DFT results

Calculations on Pb5Ge2Si3 in R3m with hybrid DFT (HSE06) yield an average DOS within approximately ±0.2 eV of the Fermi level of 0.395 states/eV per atom.
Calculations on InPd2U2 in P4/mbm with DFT (PBEsol) yield a net magnetization of 0.8 μB per atom.
Calculations on Y2MnPt3Al4 in P-4m2 with DFT (r2SCAN) yield a C11 of 144 GPa, a C12 of 109 GPa, a C13 of 104 GPa, a C33 of 175 GPa, a C44 of 51.1 GPa and a C66 of 49.7 GPa.
With hybrid DFT (HSE06), we obtain for V2WO6 in C2 (remark: not the ground state) a max. atomic spin moment m_s of 1.429 Bohr magnetons. Measurements on V2WO6 (P42/mnm) find an ordered moment of 0.9 μB (for V, neutron powder diffraction).
Calculations on Sn4SSe3 in R-3m (uniaxial strain ∥ [1-100]: -3.6%, transverse dimensions constant) with DFT (r2SCAN) yield a strain-induced change in total energy of 10.86 meV/atom and a uniaxial stress (tension positive) of -3.766 GPa.
With SevenNet-0 (machine-learned potential), we obtain for Pd2Cr5V in P-4m2 a volume of 13 Å^3/atom.
With r2SCAN+rVV10, we obtain for ScGe(111) grown on NiGe(101), coincidence cell 2 an interface separation energy of 2.44 J/m², a minimum atom–atom distance between film and substrate of 2.27 angstrom and a ΔΦ (ScGe relative to NiGe) of -0.530 eV.
With DFT (r2SCAN), we obtain for CuAg5 in P4/mmm an intensity reflection coefficient at 450 nm of 69 %, an intensity reflection coefficient at 550 nm of 89 %, an intensity reflection coefficient at 633 nm of 96 % and an intensity reflection coefficient at 650 nm of 96 %.
Calculations on KO8 in P1 with hybrid DFT (HSE06) yield a maximum absolute site-projected moment within O spheres of 0.57 Bohr magnetons.
Calculations on Zr4SiTe2 in I4/mcm with DFT (r2SCAN) yield a first-neighbor distance r(Si–Si) of 2.61 angstrom, a nearest-neighbour bond length d(Zr–Si) of 2.73 angstrom and a nearest-neighbour bond length d(Zr–Te) of 3.02 angstrom.
With HSE06+SOC, we obtain for ZnS0.6875Te0.3125/Zn0.9375Mg0.0625S0.3125Se0.6875 on GaAs(001) an electron barrier from ZnS0.6875Te0.3125 into Zn0.9375Mg0.0625S0.3125Se0.6875 of -0.0492 eV, a hole barrier from ZnS0.6875Te0.3125 into Zn0.9375Mg0.0625S0.3125Se0.6875 of 0.537 eV, a theoretical bandgap of ZnS0.6875Te0.3125 of 2.03 eV and a theoretical bandgap of Zn0.9375Mg0.0625S0.3125Se0.6875 of 2.52 eV.
Calculations on Ga3AlAs2Bi2 in P3m1 (constrained to the Ga3AlAs2Sb2 lattice) with DFT (PBEsol) yield an average DOS within approximately ±0.2 eV of the Fermi level of 0.128 states/eV per atom.
With r2SCAN+rVV10, we obtain for C6H3CsN2O6 in P-1 a valence-band hole effective mass at an angle of 16° to a of 3.6 m_0, a hole effective mass at 4° from the b axis of 6.2 m_0 and an effective mass of holes at 4° to the ab-plane normal of 23 m_0.
With DFT (r2SCAN), we obtain for α-InI3O9 an average atomic basin volume of indium from Bader analysis of 11.5 Å3, an average atomic basin volume of iodine from Bader analysis of 17.4 Å3 and an average atomic basin volume of oxygen from Bader analysis of 16.4 Å3.
With r2SCAN+rVV10, we obtain for Pt2Se in P21/m a heat of formation of -0.2 eV per atom.
With hybrid DFT (HSE06), we obtain for the F(O)-V(O) associate in bixbyite In2O3 a charge-state transition level (3+/2+) referenced to the VBM of 2.16 eV, a charge-state transition level (3+/2+) under the CBM of 0.44 eV, a charge-state transition level (2+/+) referenced to the VBM of 2.26 eV and a charge-state transition level (2+/+) under the CBM of 0.34 eV.
With r2SCAN+rVV10, we obtain for Bi2SnSe in P21/m a Sn-5s N(E_F) per eV per Sn atom of 0.012, a Sn-5p N(E_F) per eV per Sn atom of 0.066, a Bi-6s N(E_F) per eV per Bi atom of 0.020, a Bi-6p N(E_F) per eV per Bi atom of 0.31 and a Se-4p N(E_F) per eV per Se atom of 0.024.
Calculations on PbCaAg2Br6 in R3 with DFT (r2SCAN) yield a lowest q = 0 optical phonon frequency ν_opt (minus sign if imaginary) of 36.55 cm^-1.
Calculations on HfSrN2 in P4/nmm with DFT (r2SCAN) yield a heat of formation of -1.6 eV per atom.
With DFT (r2SCAN), we obtain for Ni2BaP4 in Immm a r.m.s. amplitude of vibration of phosphorus parallel to the a axis at 298 K of 0.077 angstrom, a r.m.s. amplitude of vibration of phosphorus parallel to the b axis at 298 K of 0.076 angstrom and an rms displacement of P along c at 298 K of 0.070 angstrom.
Calculations on C18H10Cl2O2S2 in P-1 with TASK (remark: doubtful) yield a m_e* of 6.40 m_0.
With DFT (r2SCAN), we obtain for Ba3Ca3Mo2N8 in P212121 an elastic shear modulus of 32 GPa and a Young's modulus of 83 GPa.
Calculations on BaNa2Rb2F7 in C2/m with DFT (r2SCAN) yield an effective mass of holes in the b direction of 4.8 m_0 and a m_h* along c of 5.5 m_0.
Calculations on Sn2AgNiU2 in P-6m2 with DFT (PBEsol) yield a heat of formation of 0.0 eV per atom.
Calculations on Pb in place of Ge or Si at the interface of Si0.5Ge0.5 on Si(001) (1.69×10¹⁴ per cm²) with DFT (r2SCAN) (remark: the alloy is an ordered stand-in) yield an energy on the substitutional site in the interior of Si relative to the main interface site of 0.05 eV, an energy at the substitutional site in the sixth Si atomic layer relative to the main interface site of 0.05 eV, a dopant energy on the Si lattice site in the third Si atomic layer from the interface, relative to the primary interface site of 0.02 eV, a relative energy E_rel on a lattice site in the 1st atomic plane of Si (main interface site taken as zero) of 0.00 eV, an E(Si site, 2nd Si0.5Ge0.5 atomic layer) − E(main interface site) of 0.03 eV and an E(Ge site, 2nd Si0.5Ge0.5 atomic layer) − E(main interface site) of 0.01 eV.
With optB86b-vdW, we obtain for Cr3Ge in P63/mmc a heat of formation of 0.1 eV per atom.
Calculations on PdHg(101) grown on HfO2(010) (Pbca) with r2SCAN+rVV10 yield a minimum atom–atom distance between film and substrate of 2.20 angstrom and an interfacial dipole energy of 0.0985 eV.
Calculations on RhCo2S4 in Imma with DFT (r2SCAN) yield a bulk modulus K of 106 GPa.
Calculations on rutile-like CoC4N6 with r2SCAN and HSE06 yield a static dielectric constant ε_0 of 4.
With r2SCAN+rVV10, we obtain for PuAgKTe3 in Cmcm a heat of formation of -1.0 eV per atom.
With DFT (r2SCAN), we obtain for YbMgTl2 in Fm-3m a free-carrier plasma frequency of 4.32 eV, a square root of the mean-square Fermi velocity of 7.64 ×10⁵ m/s and a ρ·λ of 21.6 ×10⁻¹⁶ Ω m².
Calculations on the (201) surface of La3SbO7 in Cmcm with DFT (r2SCAN) yield an E_surf of 1.3 J/m².